Formula & Symmetry & Functional & Phonon zero-point energy (ZPE) with the PBEsol functional [meV atom⁻¹] & Phonon entropy at 298 K calculated with the PBEsol functional [J/(mol K)] & PBEsol harmonic phonon heat capacity CV at 298 K [J/(mol K)] & measured \\
\hline
ErCl3 & R32 & PBEsol, harmonic & 26.9 & 164.0 & 94.4 & ErCl3 (C2/m): standard entropy = 175.1 J/(mol K) (298.15 K, quoted from Konings and Kovács's 2003 assessment), heat capacity = 24 cal/(mol K) (298 K) \\